Simulation summary

compound  space group  system  functional  remark  computed lowest direct bandgap [eV]  measured
ZnAl2S4  Fd-3m  -  LDA  -  2.330  -
K₂PtBr₄  P4/mmm, tetragonal  -2% biaxial strain in the (001) plane  HSE06@PBE  -  2.780  -
Ga₂AlSb₃  I4̄m2, tetragonal  -  PBEsol  -  0.360  -
Ga₂AlPSb₂  I4̄m2, tetragonal  on the lattice of Ga2AlPAs2  PBE+D2  -  0.393  -
KZnAs  P6₃/mmc, hexagonal  +1% uniaxial strain along [0001]  LAK  -  1.120  -
Bi₂Te₂Se  -  two-dimensional crystal, -2% biaxial strain in its plane  HSE06@PBE  -  1.775  -
ordered Sc₀.₅Al₀.₅N  P3m1, trigonal  -  WC  -  3.224  -
wurtzite CdO  P63mc  -1% biaxial strain in the (0001) plane  PBE0  -  1.775  unstrained CdO (rock salt, Fm-3m): smallest direct gap 2.3 eV
CsCl-type CsI  -  -  PBEsol  -  3.930  band gap 6.3 eV (B2 (CsCl-type))
CaAlAs  P3m1, trigonal  (112̄0) face, 5.9 Å film  PBEsol  -  0.290  -
Mg₃PbSe₄  P4̄3m, cubic  -  GW (G0W0 from PBE)  -  2.706  -
calcite LuBO₃  -  -  HSE06@PBE  -  7.491  -
brucite-type H₂CdO₂  -  -2.4% biaxial strain in the (0001) plane, other dimensions held  GW (G0W0 from PBE)  -  3.955  -
zinc-blende InP  F-43m  +2% biaxial strain in the (111) plane, other dimensions held  GW (G0W0 from PBE)  -  0.943  unstrained InP (F-43m): band gap 1.35 eV (300 K)
LiBC  P6₃/mmc, hexagonal  +1% uniaxial strain along [1-100]  PBE  -  1.350  -
BaAlGeH  P3m1, trigonal  +1% biaxial strain in the (0001) plane  HSE06@PBE  -  1.655  -
Zn2SeTe  P-4m2  -  PBE0  -  2.392  ZnSe0.5Te0.5 (alloy, F-43m): band gap 2.12 eV
ordered Cd₀.₈Zn₀.₂Se₀.₈Te₀.₂  R3m, rhombohedral  +2% uniaxial strain along [0001], other dimensions held  HSEsol  -  0.492  -
zinc-blende CdS  -  -  PBE0@PBE  -  2.750  band gap 2.42 eV (sphalerite, 298 K)
BiSbS₃  R3m, rhombohedral  -  PBEsol+D3  doubtful: the gap is so narrow that the bands may be crossed or inverted  0.077  -
GaBP₂  P3m1, trigonal  +3% biaxial strain in the (0001) plane, other dimensions held  HSE06@PBE  -  1.548  -
HfSSe  R3m, rhombohedral  two-dimensional crystal, 2 layers  PBE0@PBE  -  2.613  -
layered LiCoO₂  R3̄m, rhombohedral  at 1.5 GPa  GW (G0W0 from PBEsol)  -  1.905  -
NaI  Fm-3m  -  PBE  -  3.567  band gap 5.9 eV (at an uncertain temperature)
ordered InP₀.₇₅As₀.₂₅  P4̄3m, cubic  on the lattice of In4P3Sb  PBE0  -  1.333  -
InSbSTe₂  R3m, rhombohedral  -  HSE06@PBE  -  1.256  -
wurtzite ZnS  -  +0.75% biaxial strain in the (0001) plane  PBE0@PBE  -  4.203  unstrained ZnS (2H, P63mc): band gap 3.91 eV (2 K, gap at Gamma)
ordered Cd₀.₅Zn₀.₅Te  P3m1, trigonal  on the lattice of HgZnTe2  r²SCANh  -  1.836  -
defect chalcopyrite HgGa₂S₄  I4̄, tetragonal  -  LDA  -  1.597  smallest direct gap 2.84 eV (thiogallate, 300 K, optical)
RbAuSe  Cmcm  +4.5% biaxial strain in the (001) plane  r2SCAN  -  2.337  -
CdSc₂Se₄  I4̄, tetragonal  -  GLLB-SC  -  4.001  -
Zn2SSe  P3m1  +1.6% biaxial strain in the (0001) plane  PBEsol  -  1.451  -